compound & symmetry & system & lab value & theory & remark & theoretical band gap [eV] \\
\hline
TiZr$_{3}$P$_{2}$Te$_{4}$ & Pm & - & - & r2SCAN+D3(BJ) & - & 0.00 \\
La3Rh3Te4 & I-43d & - & - & HSE & - & 0.00 \\
Ga$_{2}$In$_{2}$Sb$_{3}$As & Pm & - & - & r²SCAN & - & 0.00 \\
Sr$_{9}$Sb$_{2}$Te$_{6}$ & P$\bar{4}$m2 & - & - & r2SCAN+rVV10 & - & 0.71 \\
scandium nickel aluminum nitride (ScNiAlN) & P4/nmm & - & - & r2SCAN+rVV10 & - & 0.00 \\
LaPd2Ga & R-3m & on the lattice of LaPd2Sn & - & HSE & - & 0.00 \\
Rb2O & P42/mnm & - & - & GGA-PBEsol & - & 0.21 \\
Sc3Ru4Bi & Im-3m & - & - & r2SCAN+rVV10 & - & 0.00 \\
barium bismuth oxide (Ba$_{8}$Bi$_{6}$O$_{21}$) & P$\bar{1}$ & - & - & r²SCAN & - & 0.00 \\
spinel Al$_{2}$CdS$_{4}$ & - & - & Al2CdS4 (tetragonal, I-4): band gap 4.2 eV (approximate) & HSE & - & 3.54 \\
Ti9NbZn2 & P4/mmm & - & - & r²SCAN & - & 0.00 \\
potassium mercury palladium fluoride (KHg$_{2}$PdF$_{8}$) & P$\bar{1}$ & - & - & HSE & - & 3.28 \\
Fe$_{3}$Co$_{6}$Ni$_{2}$Pd$_{4}$ intermetallic & P1 & - & - & GGA-PBEsol & - & 0.00 \\
C$_{2}$H$_{4}$N$_{4}$S & P2$_{1}$/c & - & - & HSE & - & 4.47 \\
SrCaO4 & C2 & -3% biaxial strain in the (001) plane & - & PBE0 & - & 5.72 \\
SO3 & P-421c & at 2 GPa & - & HSE06+D3(BJ) & - & 7.65 \\
MgCd3Si4P8 & P-4 & - & - & HSEsol & - & 1.90 \\
Fe$_{2}$CoPt$_{2}$Ni intermetallic & P4mm & - & - & HSE & doubtful: the cell isn't fully relaxed & 0.00 \\
YMnZr5Mo11O48 & Cm & - & - & HSE & - & 2.55 \\
AsP$_{3}$ & Cm & two-dimensional (2D) nanosheet, thickness of 2 layers & - & HSE06+D3(BJ) & - & 1.73 \\
ζ-V$_{2}$O$_{5}$ & - & - & V2O5 (orthorhombic layered (Pmmn)): optical gap 2.38 eV (optical reflectance) & HSE & - & 2.80 \\
C10H14O & Cmc21 & - & - & HSE & - & 5.18 \\
NaZnInF4 & P21/m & - & - & r²SCAN & - & 3.68 \\
barium titanium oxide (Ba$_{2}$Ti$_{2}$O$_{5}$) & Imma & - & - & r2SCAN+U & - & 0.00 \\
barium gadolinium cobalt oxide (BaGdCo$_{2}$O$_{5}$) & P4/mmm & - & - & r²SCAN & - & 0.00 \\
TaNbS4 & P-3m1 & -2% biaxial strain in the (0001) plane & - & HSE12s & - & 0.00 \\
BeZn$_{2}$Se$_{2}$Br$_{2}$ & P$\bar{4}$2$_{1}$m & - & - & HSE & - & 3.81 \\
AgAlSnS4 & I-4 & - & - & r²SCAN & - & 2.04 \\
VWN & P31m & - & - & PBEsol+DMFT & - & 0.00 \\
FeGa & Pm-3m & - & - & HSE & - & 0.00 \\
C$_{17}$H$_{15}$BrN$_{2}$O$_{3}$ & P$\bar{1}$ & - & - & HSE & - & 4.57 \\
SnGe$_{2}$Si & I$\bar{4}$2d & - & - & GW (G0W0 from r2SCAN) & - & 1.02 \\